1. Ba2Cu2Si (R-3m): r2SCAN+rVV10 asymmetry parameter of the electric field gradient at Si 0.00
2. NbTiLaO6 (No. 5), La 3d photoelectron line, reference: fcc lanthanum, in space group 225: DFT (r2SCAN) core-level shift excluding final-state screening -3.29 eV
3. plutonium monosilicide (No. 62): DFT (PBEsol) a 7.812 angstrom, unit-cell parameter b 3.810 angstrom, c-axis lattice parameter 5.622 angstrom [experiment: a = 7.933, b = 3.847, c = 5.727 Å (diffraction, on the paper's own axes)]
4. C12H28NiP2Se4 (No. 14), at p = 3 GPa: hybrid DFT (HSE06) electron effective mass m* 2.11 m0